When Zn (P63/mmc) is measured, the volume is 15.21 Å³/atom (diffraction). Calculations on hcp Zn [P6₃/mmc] with MACE-MPA-0 (machine-learned potential) yield an average volume per atom of 15 Å^3/atom.

Experiment gives LuAsO4 (I41/amd) a volume of 12.53 Å³/atom (diffraction). Calculations on LuAsO4 [I41/amd] with PET-OMAD-S (machine-learned potential) yield an average volume per atom of 13 Å^3/atom.

Calculations on ordered Cd₀.₅Hg₀.₅Se [P3m1] with PET-OMAD-S (machine-learned potential) yield an average volume per atom of 28 Å^3/atom.

Calculations on RbSrBr₃ [Pnma] with DFT-r2SCAN yield an average volume per atom of 39 Å^3/atom.

Calculations on NbMoHfC [P6̄m2] with DFT-PBE yield an average volume per atom of 16 Å^3/atom.

When PbSb2O6 (P-31m) is measured, the volume is 14.54 Å³/atom (diffraction). With DFT-PBEsol, we obtain for PbSb₂O₆ [P3̄1m] an average volume per atom of 15 Å^3/atom.

Experimentally, YTaO4 (P2/c) has a volume of 12.22 Å³/atom (diffraction). Calculations on M'-YTaO₄ [P2/c] with DFT-PBEsol yield an average volume per atom of 12 Å^3/atom.

Measurements on SrO (Fm-3m) find a volume of 14.99 Å³/atom (diffraction). With DFT-PBEsol, we obtain for rock-salt SrO [Fm3̄m] an average volume per atom of 17 Å^3/atom.

With DFT-PBEsol, we obtain for Ce₂NiSi₃ [P6̄m2] (+1.5% uniaxial strain along [11-20]) an average volume per atom of 19 Å^3/atom.

Calculations on Cs2MgF4 [I4/mmm] with r²SCAN0 yield an average volume per atom of 18 Å^3/atom.

Calculations on Be₂As₂Te [P222₁] with DFT-r2SCAN yield an average volume per atom of 21 Å^3/atom.

With DFT-r2SCAN, we obtain for Li₃NiNCl [Pmm2] an average volume per atom of 14 Å^3/atom.

Calculations on LaCu₃O₄ [Pm3̄n] with DFT-PBE yield an average volume per atom of 12 Å^3/atom.

As measured, GaN (P63mc) has a volume of 11.52 Å³/atom (diffraction). Calculations on wurtzite GaN [P63mc] with DFT-r2SCAN yield an average volume per atom of 11 Å^3/atom.

When unstrained BAs (F-43m) is measured, the volume is 13.63 Å³/atom (diffraction). Calculations on cubic BAs [F-43m] (-1.2% biaxial strain in the (111) plane) with DFT-PBE yield an average volume per atom of 14 Å^3/atom.

With revPBE, we obtain for IrPd [P4/mmm] an average volume per atom of 15 Å^3/atom.

Measurements on K (Im-3m) find a volume of 75.62 Å³/atom (diffraction). Calculations on body-centered cubic K with optB88-vdW yield an average volume per atom of 72 Å^3/atom.

Calculations on Zn2Ti3O8 [R-3m] with SevenNet-0 (machine-learned potential) yield an average volume per atom of 12 Å^3/atom.

With DFT-r2SCAN, we obtain for LiAgCrO₄ [Cmcm] an average volume per atom of 12 Å^3/atom.

With LAK, we obtain for AlB2-type NbB2 [P6/mmm] (at 6 GPa) an average volume per atom of 9 Å^3/atom.

With r²SCAN+rVV10, we obtain for RbCuMnTe₂ [I4̄m2] an average volume per atom of 28 Å^3/atom.

Experiment gives unstrained TaC (Fm-3m) a volume of 11.04 Å³/atom (diffraction). With DFT-PBEsol, we obtain for rock-salt TaC [Fm-3m] (-0.8% biaxial strain in the (001) plane) an average volume per atom of 11 Å^3/atom.

Calculations on NbSCl₂ [C2] with r²SCAN+rVV10 yield an average volume per atom of 23 Å^3/atom.

With r²SCAN+rVV10, we obtain for BiI3-type SmI₃ an average volume per atom of 44 Å^3/atom.

With PET-OMAD-S (machine-learned potential), we obtain for KTlO₂ [R3̄m] an average volume per atom of 16 Å^3/atom.

With DFT-r2SCAN, we obtain for SrMgPd3Ge [P-6m2] an average volume per atom of 19 Å^3/atom.

Calculations on TeS3 [R-3c] with DFT-PBEsol yield an average volume per atom of 20 Å^3/atom.

Calculations on SrPdP [P2₁3] with DFT-r2SCAN yield an average volume per atom of 22 Å^3/atom.

With DFT-PBE, we obtain for MgIrSb [F4̄3m] an average volume per atom of 21 Å^3/atom.

Calculations on Ga₂AlN₃ [I4̄m2] with PET-MAD-S 1.6 (machine-learned potential) yield an average volume per atom of 11 Å^3/atom.

Experiment gives unstrained SiC (F-43m) a volume of 10.35 Å³/atom (diffraction). With DFT-r2SCAN, we obtain for beta-SiC (-2% uniaxial strain along [110]) an average volume per atom of 10 Å^3/atom.

Calculations on ordered Sc₀.₅In₀.₅N [P4/mmm] with DFT (LDA) yield an average volume per atom of 12 Å^3/atom.